Simulation summary

huntite-type B<sub>4</sub>Fe<sub>3</sub>O<sub>12</sub>Y in R32 by r2SCAN+U => K<sub>0</sub> 182 GPa
Ti4Ru5Ge in P4/mmm by r²SCAN (remark: metallic, and in good metals electrons carry most of the heat) => bulk/shear modulus ratio 2.02, longitudinal sound velocity 6.57 km s⁻¹, S-wave velocity V<sub>S</sub> 3.59 km s⁻¹, Debye velocity 4.00 km s⁻¹, θ<sub>Debye</sub> 491 K, glass limit of κ<sub>lat</sub> 1.3 W m-1 K-1
tetragonal Cu<sub>2</sub>FeS<sub>4</sub>Sn in P-42m by r2SCAN+U and PBEsol+U => maximum polar-mode LO frequency ω<sub>LO</sub> 344 cm-1
tetragonal Ni<sub>3</sub>RhSi<sub>4</sub>Zr<sub>2</sub> in P-4m2 by r²SCAN (remark: metallic, and in good metals electrons carry most of the heat) => bulk/shear modulus ratio 2.24, longitudinal sound velocity 6.66 km s⁻¹, S-wave velocity V<sub>S</sub> 3.52 km s⁻¹, Debye velocity 3.94 km s⁻¹, θ<sub>Debye</sub> 487 K, glass limit of κ<sub>lat</sub> 1.3 W m-1 K-1
full-Heusler Ru<sub>2</sub>SnTi by r2SCAN shifted to the HSE06 gap => refractive index extrapolated to infinite wavelength 5.11, electronic contribution to the dielectric constant 26.1, refractive index at a wavelength of 589 nm 5.81, direct optical absorption onset E<sub>onset</sub> at 1 μm⁻¹ 0.71 eV, calculated absorption edge offset above E<sub>g</sub> 0.05 eV, direct optical absorption onset E<sub>onset</sub> at 10 μm⁻¹ 1.43 eV
monoclinic Cr<sub>2</sub>NiRh<sub>2</sub> in C2/m by r²SCAN => average Bader charge of Cr 0.79 e, average Bader charge of Ni -0.21 e, average Bader charge of Rh -0.68 e
CuGaTeS in I212121, at 600 K by r²SCAN => lattice contribution to the thermal conductivity along a within one grain of size 100 nm 1.7 W m-1 K-1, κ<sub>L</sub> along b in a single 100 nm grain 1.7 W m-1 K-1, lattice thermal conductivity κ<sub>L</sub> of an individual 100 nm crystallite along the c axis 1.4 W m-1 K-1
hP12-B<sub>2</sub>W in P6<sub>3</sub>/mmc by r²SCAN => ρ<sub>a</sub>(300 K) 15 μΩ cm, c-axis resistivity at room temperature 7.7 μΩ cm; vs experimental value: resistivity = 23.49 μΩ cm (polycrystal, 295 K, four-point probe)